crystal & space group & system & method & remark & result & measured \\
\hline
MgCa$_2$B$_{12}$O$_{21}$ & Pm & - & DFT-r2SCAN & - & theoretical density 3.27 g/cm^3; cohesive energy 6.61 eV atom⁻¹ & - \\
LuClAt$_2$ & R3m & - & HSE06+D3 & - & electron effective mass 0.33 m_0 & - \\
Al$_2$PdMn(1 1 0) slab & P4/mmm & 8.0 Å film & PET-OMat-S (machine-learned potential) & - & surface formation energy 1.5 J/m² & - \\
Pt$_6$TiAl & P4/mmm & on the lattice of MgTiPt6 & r²SCAN+SOC & - & DOS near E$_F$ (about ±0.2 eV) 0.483 states/eV per atom & - \\
Zn$_4$Ca$_3$Sr & P4/mmm & - & DFT-r2SCAN & - & Ca–Zn nearest-neighbor distance 3.16 Å; Sr–Zn nearest-neighbor distance 3.28 Å & - \\
MgZnO2 & R-3m & neutral Mg vacancy, Mg-rich & DFT-r2SCAN & - & formation energy before geometry optimization 9.14 eV; net magnetic moment change Δμ 2 μB & - \\
CdCu$_2$SiSeS$_3$ & Cm & N at the S position, site 2a at 0.89 0 0.74 & r²SCAN with HSE06 band edges & further charges may be stable & (0/-) defect level above the top of the valence band 0.70 eV; (0/-) defect level below the bottom of the conduction band 1.39 eV & - \\
ZnCu$_3$Ca$_2$Ge$_4$ & P$\bar{4}$m2 & neutral Cu on the Ge site (site 2 of 3), 30-atom cell, from the pure elements & BEEF-vdW & doubtful: it includes the strain energy of another functional's geometry & formation enthalpy 0.1 eV & - \\
CoIr2Pt & P4mm & - & DFT-r2SCAN & - & magnetic moment per atom 0.0 μB/atom & - \\
CaAsO$_3$ & Cmcm & - & DFT-r2SCAN & - & average atomic basin volume of calcium from Bader analysis 11.8 Å³; average atomic basin volume of arsenic from Bader analysis 10.9 Å³; average atomic basin volume of oxygen from Bader analysis 14.5 Å³ & - \\
MoWTe$_3$Se & P$\bar{6}$m2 & - & r²SCAN+rVV10 shifted to the HSE06 gap & - & theoretical optical absorption onset relative to E$_g$ 0.93 eV; absorption threshold for vertical transitions at α = 10 μm⁻¹ 1.61 eV; optical absorption coefficient for vertical transitions at a wavelength of 589 nm 26 per μm; limiting efficiency of a 0.5-micrometre-thick solar cell based on the direct absorption spectrum 4.3 % & - \\
Y$_4$As$_2$S$_3$ & P$\bar{3}$m1 & - & DFT-HSE06 & - & theoretical band gap 1.3 eV & - \\
Pd$_5$TiMg$_4$ & P4/mmm & - & DFT-r2SCAN & - & formation energy per atom -0.7 eV atom⁻¹ & - \\
melt-quenched amorphous Ta$_{0.58}$La$_{0.42}$O$_{2.08}$ & - & - & DFT-r2SCAN & a learned potential made the glass & ε(0) 20.080 & - \\
YLuSi2O7 & C2 & - & DFT-r2SCAN & - & electron effective mass 0.51 m_0 & - \\
pre-perovskite TiPbO$_3$ & - & F at the O position, site 8h at 0.26 0.55 0 & r²SCAN with HSE06 band edges & further charges may be stable & (+/0) defect level above the top of the valence band 2.93 eV; (+/0) defect level below the bottom of the conduction band 0.58 eV & - \\
VRh2Zn & P4/mmm & - & DFT-r2SCAN & - & bare intraband plasma frequency ħω_p 3.74 eV; lowest-energy plasmon 13.75 eV; opaque-surface solar absorptance α$_{sol}$ 39 %; visible light transmission (VLT) through a 10 nm film 13 %; hyperbolic bandwidth 0.00 eV; absorptive part ε$_2$ of the interband dielectric function averaged from 800 to 2500 nm 42 & - \\
AlB2-type MnB$_2$ & - & - & PBEsol+SOC & - & DOS near E$_F$ (about ±0.4 eV) 0.268 states/eV per atom; maximum local spin moment 2.378 μB; largest absolute orbital contribution to an atom's magnetic moment 0.007 μB & ordered moment 2.6 μB (powder, for Mn, neutron diffraction) \\
Ta2WMo8 & C2/m & - & DFT-r2SCAN & - & smallest molybdenum–molybdenum separation d$_{min}$ 2.71 Å; W–Mo nearest-neighbor distance 2.72 Å; Ta–Mo nearest-neighbor distance 2.75 Å & - \\
Rb$_4$P$_2$Se$_9$ & C2/c & - & r²SCAN+rVV10 & - & bulk modulus K 16 GPa & - \\
PtCs$_2$I$_6$ & Fm$\bar{3}$m & free holes & r²SCAN + SOC & The undoped crystal's own electrons and holes change the coefficient by 10 μV/K or more up to 10¹⁹ per cm³ at 600 K and up to 10²⁰ at 900 K, and the second set's often at heavier doping and lower temperature too. Those values, of which some even have their sign reversed, hang on the gap, and on giving electrons and holes the same relaxation time. r2SCAN usually makes a gap too narrow. HSE06 gives these bands a gap of 1.04 eV & thermopower at 300 K for a doping level of 1e+18 cm⁻³ 570 uV/K; thermopower at 300 K for a doping level of 1e+19 cm⁻³ 374 uV/K; thermopower at 300 K for a doping level of 1e+20 cm⁻³ 191 uV/K; thermopower at 300 K for a doping level of 1e+21 cm⁻³ 85 uV/K & - \\
NaNbTe2 & P-6m2 & - & RPA@r²SCAN & - & formation energy per atom -0.8 eV atom⁻¹ & - \\
Na$_3$HF$_2$ & Immm & - & r²SCAN shifted to the HSE06 gap & - & refractive index extrapolated to infinite wavelength 1.42; high-frequency dielectric constant 2.02; refractive index n (λ = 589 nm) 1.44; long-wavelength birefringence 0.013; birefringence value (Δn) at λ = 589 nm 0.015; Abbe number V$_d$ 42 & - \\
In$_4$ZnMg$_4$ & I4/mmm & - & DFT-r2SCAN & - & Zn–In nearest-neighbor distance 3.06 Å; smallest magnesium–magnesium separation d$_{min}$ 3.07 Å & - \\
CuRhTeO6 & P-31c & - & DFT-HSE06 & - & theoretical band gap 0.4 eV & - \\
ZrTi2NbN4 & P4mm & Hf substituting for Ti (site 1 of 2), 1 in 8 & optB88-vdW & doubtful: it includes the strain energy of another functional's geometry & substitution energy 0.1 eV & - \\
AuPd$_9$Sc$_2$ & P4/mmm & - & DFT-r2SCAN & - & volume 16 Å³ per atom & - \\
Tl4PbTe3 & I4/mcm & on the r2SCAN+rVV10 structure & LAK & - & theoretical band gap 0.6 eV & band gap 0.19 eV (tetragonal, single crystal, ellipsometry / UV-vis diffuse reflectance) \\
PdSi$_3$As$_2$ & P1 & - & DFT-r2SCAN & - & real part of the dielectric function at 633 nm 18; absorptive part ε$_2$ of the complex permittivity for 633 nm light 21 & - \\
BiMg$_4$CsSb$_2$ & P4/mmm & - & r²SCAN+rVV10 & - & size of the Mg NMR quadrupolar coupling C$_Q$ 8.55 MHz; highest-frequency Mg NQR line 2.52 MHz; principal EFG component V$_{zz}$ at the Bi site 4.95 ×10²¹ V/m²; asymmetry parameter η of the Bi EFG tensor 0.00; size of the Bi NMR quadrupolar coupling C$_Q$ 50.5 MHz; highest-frequency Bi NQR line 8.41 MHz & - \\
Al$_4$Pd$_2$Rh & Cmmm & - & DFT-r2SCAN & - & interband contribution to ε$_2$ at 3 eV 5.6; interband contribution to ε$_2$ at 5 eV 7.3 & - \\
MgGa2Te4 & P-42m & at 600 K & r²SCAN+rVV10 & - & frequency ω at which the normalized cumulative κ$_L$ reaches 50% 35 1/cm; frequency ω at which the normalized cumulative κ$_L$ reaches 90% 77 1/cm & - \\